Simulation summary

## Cs6 Fe2 O5 in Cm
r²SCAN results
Curie Weiss temperature: -355 K

## Sn6 Ta6 Zr1 in P6/mmm
r²SCAN results
interband ε2 (3 eV): 17
interband ε2 (5 eV): 14

## H4 O6 Rb2 Te1 in C2/c
r2SCAN+rVV10 shifted to the HSE06 gap results
refractive index at 589 nm (along b): 1.60
refractive index at 589 nm (at 20° from a): 1.60
refractive index at 589 nm (at 14° from c): 1.62

## Na3CrF6 in P21/c
r2SCAN+U results
formation energy: -3.08 eV per atom

## Cd1 I6 Mg2 in P4₂/mnm, temperature: 300
PET-OMAD, anharmonic (SCPH), on a structure that the potential relaxed and DFT didn't results
lowest static frequency in the superlattice at 300 K by SCPH in a learned potential: 1 cm⁻¹
static frequency of the softest mode that doubles the cell at 300 K by SCPH in a learned potential: 12 cm⁻¹
anharmonicity σ, with zero-point motion, at 300 K by SCPH in a learned potential: 0.38
vibrational free energy at 300 K by SCPH in a learned potential: -77.6 meV per atom
anharmonicity σ, without zero-point motion, at 300 K by SCPH in a learned potential: 0.38

## Ba1 Cu1 Sb1 Se3 in Pbam
r2SCAN+rVV10 shifted to the HSE06 gap results
calculated onset above band gap: 0.33 eV
onset of direct absorption at 10 per μm: 2.38 eV
direct absorption at 589 nm: 3.0 per μm
efficiency of an ideal solar cell 0.5 μm thick by direct absorption: 20.7 %

## Zn5In2Te8 in I-4m2
r2SCAN+rVV10 and r2SCAN results
largest shear thickness coupling k2: 0.0 %
largest clamped film e31f: 0.02 C/m²
largest harvesting figure: 0 GPa

## Al1 In6 Mg5 in Immm
r²SCAN results
shear modulus: 17.7 GPa
Young's modulus: 47.3 GPa
Poisson ratio: 0.34
density: 5.17 g/cm³
hydrostatic bulk modulus: 48.0 GPa
universal anisotropy index: 0.18

## Al1 In1 Sb2 in P4̄m2
r²SCAN results
lattice constant a: 4.501 Å
lattice constant c: 6.361 Å
density: 4.965 g/cm³
mean distance to the nearest neighbour: 2.726 Å
shortest distance from Sb to its first shell of neighbours: 2.695 Å
longest distance from Sb to its first shell of neighbours: 2.819 Å

## C₂₄H₃₂Cl₂N₈O₂Pt in P1̄
r2SCAN+rVV10 results
cohesive energy with spin-orbit coupling: 4.61 eV/atom

## LuOs2Al10 in Cmcm
r²SCAN results
remark: metallic, and in good metals electrons carry most of the heat
bulk over shear modulus: 1.67
longitudinal sound speed: 6.00 km/s
transverse sound speed: 3.46 km/s
mean sound speed: 3.84 km/s
Debye temperature: 454 K
minimum lattice thermal conductivity: 1.1 W/(m K)

## Cu1 Rh2 Zr1 in Fm3̄m
HISS+SOC results
volume: 14.9 Å³ per atom

## Au1 K2 Nb1 Se4 in Fddd
r2SCAN+rVV10 results
nearest neighbours (Nb–Se): 2.43 Å
nearest neighbours (Au–Se): 2.61 Å
nearest neighbours (K–Se): 3.41 Å

## Na as an interstitial at the interface of GaP on Si(001), 1.69×10¹⁴ per cm²
r²SCAN results
segregation energy (from the interior of Si): 0.02 eV
segregation energy (from the interior of GaP): -0.19 eV
partition energy (inside GaP less inside Si): 0.20 eV

## Y6WO12 in R-3
HSE results
lattice constant a: 9.743 Å
lattice constant c: 9.307 Å
density: 5.920 g/cm³
mean distance to the nearest neighbour: 2.088 Å
shortest distance from Y to its first shell of neighbours: 2.180 Å
longest distance from Y to its first shell of neighbours: 2.693 Å
measured: a = 9.755, c = 9.313 Å (powder X-ray diffraction); Y6WO12 (Fm-3m): density 6000 kg/m³

## AlB2-type zirconium boride in P6/mmm, dilute solid solution of copper
r²SCAN results
remark: it replaces B
heat of solution at saturation: 1.14 eV
change of volume: 9.1 Å³ per solute atom
strongest binding with a neighbouring vacancy: 0.38 eV

## Mo5 V2 W1 in I4/mmm
r²SCAN results
states at Fermi level with spin-orbit coupling: 0.43 per eV per atom

## Ni2ZrSn in Fm-3m
GGA-PBE results
volume: 15.7 Å³ per atom
measured: volume 15.38 Å³/atom (diffraction)

## β-HfMo2O8 in C2/c
r²SCAN results
rms displacement at 298 K (Hf, a): 0.061 Å
rms displacement at 298 K (Hf, b): 0.067 Å
rms displacement at 298 K (Hf, c): 0.062 Å
rms displacement at 298 K (Mo, a): 0.079 Å
rms displacement at 298 K (Mo, b): 0.085 Å
rms displacement at 298 K (Mo, c): 0.068 Å

## Zn7S6Se in R3m
r²SCAN results
lowest optical phonon at the zone centre (negative if imaginary): 35.61 cm⁻¹
mean lattice thermal conductivity at 300 K: 19.10 W/(m K)
lattice thermal conductivity across the c axis at 300 K: 20.23 W/(m K)
mean lattice thermal conductivity at 300 K with a single isotope of each element: 20.15 W/(m K)

## Ag2 Cd1 Ge1 Se2 Te2 in C2, Sb-on-Ge substitution (SbGe)
HSE results
transition level above valence band (+1/0): 0.67 eV
transition level below conduction band (+1/0): 0.13 eV

## Cu2 Hg1 Se2 Sn1 Te2 in Fmm2, uniaxial [010] strain of +1%, laterally clamped
SevenNet-0 (machine-learned potential) results
lowest optical phonon at the zone centre (negative if imaginary): 32.14 cm⁻¹

## Fm3̄m Au(100) on a P6₃/mmc LaSeF(101̄4) substrate, fit 3
r2SCAN+rVV10 results
shortest distance across: 2.54 Å
interface dipole: 1.43 eV

## ThPtSn in F-43m
HSE06 with spin-orbit coupling results
calculated band gap: 0.95 eV

## WFe5 in F-43m
r²SCAN results
net magnetic moment: 1.92 μB per atom

## Fd3̄m Si(111) on a P6₃/mmc BN(0001) substrate
r2SCAN+rVV10 results
shortest distance across: 3.13 Å

## Hf1 O6 Pb2 Ti1 in R3
r2SCAN with independent particles and HSE06's gap, at 589 nm results
birefringence at 589 nm, if that lies below the direct gap: 0.080
refractive index at 589 nm, if that lies below the direct gap: 2.06

## Br1 Ga2 I1 Te2 in Cm
HSE results
calculated band gap: 1.71 eV

## Al1 Co1 Cu1 V1 in F4̄3m
r²SCAN results
electrons per atom (filled shells, Al 3p): 2.8
band centre from the Fermi level (filled shells, Al 3p): -3.82 eV

## Ge9 N10 O3 in P6₃/m, temperature: 300
Boltzmann equation in r2SCAN results
mean width of the phonons, as a share of their frequency, in r2SCAN at 300 K: 0.4 %
share of the lattice thermal conductivity that is tunnelling between modes at 300 K by the Boltzmann equation in r2SCAN: 2.46 %

## Cu1 Ni3 Rh1 Ta1 in R3m
r²SCAN results
density: 12.00 g/cm³
mean distance to the nearest neighbour: 2.461 Å
lattice constant a: 4.686 Å
lattice constant c: 11.43 Å
mean distance from Ni to its 6 nearest neighbours: 2.340 Å
mean distance from Cu to its 6 nearest neighbours: 2.336 Å

## Cu1 P4 in P2₁/c
r²SCAN results
wavelength (dip in reflectance): 720 nm
reflectance (dip in reflectance): 30 %